DFT results

| Crystal | Symmetry | System | Theory | Remark | Result | measured |
|---|---|---|---|---|---|---|
| Bi₃O₄Br | P4/mmm | - | PBEsol | - | compression modulus 68 GPa | - |
| TiNiAu₂ | Pmmn | - | r2SCAN | - | absolute value of the spin moment μS at the Ti site (SOC included) 0.20 μB | - |
| Ru4FeAl5 | P4/mmm | - | PBEsol+DMFT | - | highest long-lived on-site d-electron moment in the paramagnetic (PM) phase 1.499 μB; highest instantaneous on-site magnetic moment of the d electrons 2.122 μB | - |
| CaAl₂Ge₂O₈ | P3̄ | negative charge carriers (e⁻) | HSE06 + SOC | - | maximum power factor per unit relaxation time (PF/τ) at room temperature 2.8 ×10¹⁰ W/(m K² s); maximum power factor per unit relaxation time (PF/τ) at 600 K 7.7 ×10¹⁰ W/(m K² s); maximum power factor per unit relaxation time (PF/τ) at 900 K 14 ×10¹⁰ W/(m K² s) | - |
| Rb₂KInF₆ | I4/m | negative charge carriers (e⁻) | HSE06 + SOC | - | absolute Seebeck coefficient S(T = 900 K) at doping level N = 1e+18 cm⁻³ -561 μV K⁻¹; absolute Seebeck coefficient S(T = 900 K) at doping level N = 1e+19 cm⁻³ -364 μV K⁻¹; absolute Seebeck coefficient S(T = 900 K) at doping level N = 1e+20 cm⁻³ -177 μV K⁻¹ | - |
| BaRhGa₃ | Imma | - | r2SCAN | - | barium 5d density of states at the Fermi energy per eV per barium atom 0.23; rhodium 4d density of states at the Fermi energy per eV per rhodium atom 0.40; gallium 4s density of states at the Fermi energy per eV per gallium atom 0.031; gallium 4p density of states at the Fermi energy per eV per gallium atom 0.28 | - |
| Na₄Al₃Ge₃O₁₂I sodalite | - | at 300 K | r2SCAN | - | cubic-to-harmonic force ratio in percent at classical thermal displacements 16; four-phonon scattering as a percentage of all scattering of heat-carrying phonons 15; wave-like tunneling share of κL in percent 17 | - |
| NASICON-type AgTi₂(PO₄)₃ | - | negative charge carriers (e⁻) | r²SCAN + SOC | The electrons are so heavy that they may hop rather than move in bands, which the calculation assumes | maximum power factor per unit relaxation time (PF/τ) at room temperature 3.2 ×10¹⁰ W/(m K² s); maximum power factor per unit relaxation time (PF/τ) at 600 K 5.9 ×10¹⁰ W/(m K² s); maximum power factor per unit relaxation time (PF/τ) at 900 K 6.6 ×10¹⁰ W/(m K² s) | - |
| RbK₃C₄O₄ | Amm2 | - | PBEsol | doubtful: the cell and its end members may not have kept one structure | formation energy referenced to the I4/mmm phases of KCO and RbCO 4.967 meV per atom | - |
| ScAlN₂ | P3m1 | -0.75% uniaxial strain along [11-20] | PBEsol | - | softest optical mode frequency at q = 0 (negative if unstable) 203.1 1/cm; lattice thermal conductivity at room temperature, averaged over x, y and z 69.83 W/m·K; lattice contribution to the thermal conductivity normal to the c axis at room temperature 75.90 W/m·K; lattice thermal conductivity κL along c at room temperature 57.68 W/m·K; average lattice thermal conductivity of the isotopically pure crystal at room temperature 69.86 W/m·K | - |
| PdSeO₄ | C2/c | - | HSE06 | - | high-frequency dielectric constant ε∞ 3.42; refractive index n 1.85; birefringence Δn 0.214; R (below Eg) 0.089; electronic contribution to the polarizability 9.81 Å³ per formula unit | - |
| Rb₃NpO₄(OH)₂·3H₂O | C2/c | - | r²SCAN shifted to the HSE06 gap + SOC | - | refractive index n (λ → ∞) 1.65; high-frequency dielectric constant ε∞ 2.73; refractive index n (λ = 589 nm) 1.68; double refraction at long wavelengths 0.139; birefringence value (Δn) at λ = 589 nm 0.150; V-number 36 | - |
| α-cristobalite GeO₂ | - | - | r2SCAN | - | bandgap pressure coefficient αP 5.4 meV/GPa; calculated band gap volume deformation potential -0.11 eV; calculated logarithmic volume derivative of the minimum direct bandgap -0.11 eV; modulus of hydrostatic compression 20.4 GPa | GeO2 (rutile type, P42/mnm): bulk modulus 250 GPa |
| Ba₃Pt₂Sb₃ | Cmcm | Sb-121 Mossbauer data | r²SCAN+rVV10 | - | ⟨δ⟩ relative to InSb 0.74 mm/s | - |
| cubic CdS (110) deposited on cubic ZnRh₂O₄ (110) | - | - | r²SCAN+rVV10 with HSE06 band edges | - | valence band offset of CdS with respect to ZnRh₂O₄ -0.51 eV; conduction band offset of CdS with respect to ZnRh₂O₄ -1.33 eV | - |
| Zn₂GeAs₄ (101) | Pnma | outermost layer Zn₂As, subsurface As, from the bulk band edges | HSE06 | - | E_vac − E_VBM 4.75 eV | - |
| Sc2Ru2Ga | P4/mbm | - | r2SCAN | - | absorptive part of the interband relative permittivity at 0.5 eV 27; absorptive part of the interband relative permittivity at 0.75 eV 27; absorptive part of the interband relative permittivity at 1 eV 31; absorptive part of the interband relative permittivity at 1.25 eV 34; absorptive part of the interband relative permittivity at 1.5 eV 32; absorptive part of the interband relative permittivity at 2 eV 26 | - |
| BaPt₄As₆ | C2/c | at 300 K | r2SCAN | - | phonon frequency below which 50% of the heat is carried 43 1/cm; phonon frequency below which 90% of the heat is carried 94 1/cm | - |
| matlockite-type GdOCl | - | at 600 K | r2SCAN | - | grain-interior phonon thermal conductivity parallel to a at 100 nm grain size 3.2 W/m·K; grain-interior phonon thermal conductivity parallel to b at 100 nm grain size 3.2 W/m·K; κL ∥ c (within one 100 nm grain) 0.68 W/m·K | - |
| α-Al₂O₃ | R3̄c | Ga_Al center | PBE0 | - | metastable E(0/-) - E_VBM 8.19 eV | - |
| Zr₃Ni₃Ga₈ | C2/m | - | r2SCAN | - | absorptive part of the interband relative permittivity at 3 eV 20; absorptive part of the interband relative permittivity at 5 eV 12 | - |
| FeNi2Ge | Fm-3m | - | PBEsol | - | formation energy from the elements -0.16 eV atom⁻¹ | FeNi2Ge (alloy, Pm-3m): formation enthalpy -103.2 kJ/mol, or -0.2674 eV/atom (high-temperature direct reaction calorimetry) |
| NaInNpBr₆ | P3̄1c | - | r²SCAN+rVV10 | - | electron effective mass m* 14.00 m0 | - |
| Lu₂Co₂Pb | Cmmm | - | r2SCAN | - | calculated Eg^SOC 0.00 eV | - |
| Rb₂Cd₂O₃ | P2₁/c | - | r2SCAN | - | theoretical density 5.42 g/cc; formation energy ΔEcp relative to the most competing phases -7 meV per atom; cohesive energy 2.99 eV atom⁻¹ | - |
| RbTlSiSe3 | C2/m | - | r²SCAN+rVV10 | - | energy above hull (E_hull) 0.0 meV per atom; cohesive energy 3.54 eV atom⁻¹; theoretical density 5.00 g/cc; SOC-corrected formation energy -0.834 eV atom⁻¹ | - |
| turquoise (CuAl₆(PO₄)₄(OH)₈·4H₂O) | - | - | r2SCAN | - | saturation magnetisation μ_0M_s 0.025 T | - |
| Hf2Fe5SiB2 | P4/mbm | - | r2SCAN | - | closest Fe–B contact distance 2.11 Å; closest Fe–Si contact distance 2.47 Å; closest Hf–B contact distance 2.47 Å | - |
| BiGa₂OF₇ | Imm2 | - | r2SCAN | - | Fröhlich electron-phonon coupling parameter for holes 7.18; average LO phonon energy 53 meV | - |
| MgCdTe₂ | I4̄2d | Cd_Mg center, in the growth that favours it most | r²SCAN+rVV10 with HSE06 band edges | - | ΔHf (EF = E_VBM + Eg/2) 0.00 eV | - |
| Pt₂Pd₂Te₆SeS | Cm | - | SCAN+rVV10 | - | calculated band gap 0.00 eV | - |
| Tl₃PO₄ | P6₃ | at 300 K | r2SCAN | - | median vg (heat carriers) 1.2 km/s | - |